First-principles data

Cs2F6NaTl (Fm-3m, no. 225) / r2SCAN / energy above hull 0.0 meV/atom / cohesive energy 3.67 eV/atom / density 5.55 g/cm³ / formation energy with spin-orbit coupling -2.679 eV/atom
Bi2OSe2 (P4/nmm) / r2SCAN+rVV10 / energy above hull 32 meV/atom / cohesive energy 3.41 eV/atom / density 8.24 g/cm³ / formation energy with spin-orbit coupling -0.612 eV/atom
MgO4V2 (P-1, no. 2) / r2SCAN+U / energy above hull 57 meV/atom / density 4.29 g/cm³; vs experiment: MgO4V2 (spinel, Fd-3m): density 4.246 g/cm³ (X-ray density)
Rb2UO2S2 (C2/m) / r2SCAN+rVV10 / energy above hull 0.0 meV/atom / cohesive energy 5.10 eV/atom / density 4.90 g/cm³ / formation energy with spin-orbit coupling -2.328 eV/atom
O16Ti3V5 (Cm, no. 8) / r2SCAN+U / energy above hull 124 meV/atom / density 4.14 g/cm³
ordered W0.25Mo0.75SeS (P3m1, no. 156) / r2SCAN+rVV10 / energy above hull 14 meV/atom / cohesive energy 4.97 eV/atom / density 6.56 g/cm³ / formation energy with spin-orbit coupling -0.833 eV/atom
MnPdS4 (Imma, no. 74) / r2SCAN / energy above hull 65 meV/atom / cohesive energy 3.69 eV/atom / density 4.13 g/cm³
barium hexafluorohafnate (Cmme, no. 67) / r2SCAN / energy above hull 9 meV/atom / cohesive energy 5.89 eV/atom / density 6.01 g/cm³ / formation energy with spin-orbit coupling -4.180 eV/atom
KLiS3U (Cmcm, no. 63) / r2SCAN / energy above hull 0.0 meV/atom / cohesive energy 4.53 eV/atom / density 4.25 g/cm³ / formation energy with spin-orbit coupling -1.739 eV/atom
At2Bi3NaO4 (Amm2, no. 38) / r2SCAN / energy above hull 0.0 meV/atom / density 8.41 g/cm³ / formation energy with spin-orbit coupling -1.062 eV/atom
Cl4F2TiTl2 (C2/m, no. 12) / r2SCAN+rVV10 / energy above hull 13 meV/atom / cohesive energy 3.97 eV/atom / density 5.24 g/cm³ / formation energy with spin-orbit coupling -2.073 eV/atom
Cs2H5HgRb (I4/mcm, no. 140) / r2SCAN / energy above hull 15 meV/atom / cohesive energy 1.79 eV/atom / density 4.28 g/cm³ / formation energy with spin-orbit coupling -0.222 eV/atom
CeSe2Br2 (P-1) / r2SCAN+rVV10 / energy above hull 66 meV/atom / cohesive energy 4.03 eV/atom / density 4.85 g/cm³
C13H17ClN2O (P-1, no. 2) / r2SCAN+rVV10 / energy above hull 158 meV/atom / cohesive energy 4.70 eV/atom / density 1.39 g/cm³
CsGdS4Si (P2_12_12_1, no. 19) / r2SCAN+rVV10 / energy above hull 0.0 meV/atom / cohesive energy 4.85 eV/atom / density 3.97 g/cm³; vs experiment: CsGdS4Si (orthorhombic): density 3.922 g/cm³ (X-ray density)
TmNiO3 (P21/c) / r2SCAN+U (remark: 4f levels left out) / energy above hull 0.0 meV/atom / density 8.91 g/cm³ / net moment without 4f moments 1 μB per formula unit
Br6LaLiNa2 (R3, no. 146) / r2SCAN+rVV10 / energy above hull 59 meV/atom / cohesive energy 3.63 eV/atom / density 3.72 g/cm³
PbTiO3 (R-3c) / r2SCAN / energy above hull 29 meV/atom / cohesive energy 5.72 eV/atom / density 8.26 g/cm³ / formation energy with spin-orbit coupling -2.445 eV/atom; vs experiment: PbTiO3 (macedonite, tetragonal, P4mm): density 7.82 g/cm³ (natural mineral); PbTiO3 (P4mm): formation enthalpy -1191 kJ/mol (single crystal, 298 K, Knudsen effusion mass spectrometry with DSC heat capacities)
EuAg2Te2 (P-3m1) / r2SCAN+rVV10 / energy above hull 15 meV/atom / cohesive energy 3.57 eV/atom / density 7.38 g/cm³ / formation energy with spin-orbit coupling -0.813 eV/atom
Cu2O9Ra4Sc2 (Fmmm, no. 69) / r2SCAN+U / energy above hull 0.0 meV/atom / density 7.39 g/cm³ / formation energy with spin-orbit coupling -2.671 eV/atom
(NH4)3KCu2Cl8·4H2O (P-4, no. 81) / r2SCAN+U+rVV10 / energy above hull 3 meV/atom / density 2.19 g/cm³
TlPd3O4 (Fm-3m) / r2SCAN / energy above hull 0.0 meV/atom / cohesive energy 3.95 eV/atom / density 8.77 g/cm³ / formation energy with spin-orbit coupling -0.714 eV/atom; vs experiment: density 8.74 g/cm³ (cubic)
C32H32N6O2 (P-1, no. 2) / r2SCAN+rVV10 / energy above hull 197 meV/atom / cohesive energy 5.00 eV/atom / density 1.34 g/cm³
CuScSeSrTe2 (Cmcm, no. 63) / r2SCAN+rVV10 / energy above hull 16 meV/atom / cohesive energy 4.44 eV/atom / density 5.75 g/cm³ / formation energy with spin-orbit coupling -1.429 eV/atom
KBa2NpO5 (Immm) / r2SCAN / energy above hull 41 meV/atom / cohesive energy 5.54 eV/atom / density 5.95 g/cm³ / formation energy with spin-orbit coupling -2.949 eV/atom
tin sesquisulfide (P2_1/m, no. 11) / r2SCAN+rVV10 / energy above hull 72 meV/atom / cohesive energy 3.68 eV/atom / density 4.58 g/cm³ / formation energy with spin-orbit coupling -0.442 eV/atom; vs experiment: Sn2S3 (Pnma): formation enthalpy -254 kJ/mol (at 298 K, by Knudsen effusion); Sn2S3 (ottemannite, Pnma): density 4.87 g/cm³ (synthetic)
Ta2O5 (Pbam) / r2SCAN / energy above hull 114 meV/atom / cohesive energy 7.28 eV/atom / density 6.06 g/cm³ / formation energy with spin-orbit coupling -2.972 eV/atom; vs experiment: Ta2O5 (phase not stated): formation enthalpy -489 kcal/mol (298 K); Ta2O5 (rhombic): cohesive energy 7.1745 eV per atom (0 K); Ta2O5 (tetragonal (high)): density 8.5 g/cm³
C6H11NO (C2/c, no. 15) / r2SCAN+rVV10 / energy above hull 86 meV/atom / cohesive energy 4.45 eV/atom / density 1.23 g/cm³
C7H13CoN6 (P2_1/m, no. 11) / r2SCAN+rVV10 / energy above hull 139 meV/atom / cohesive energy 4.48 eV/atom / density 1.55 g/cm³
Ag3Cl4K (I-42m, no. 121) / r2SCAN+rVV10 / energy above hull 43 meV/atom / cohesive energy 2.99 eV/atom / density 4.42 g/cm³
K5HF4 (C2/m) / r2SCAN / energy above hull 3 meV/atom / cohesive energy 3.41 eV/atom / density 2.34 g/cm³
Cs4Ag2BiSb (Amm2) / r2SCAN+rVV10 / energy above hull 0.0 meV/atom / cohesive energy 2.31 eV/atom / density 5.37 g/cm³ / formation energy with spin-orbit coupling -0.460 eV/atom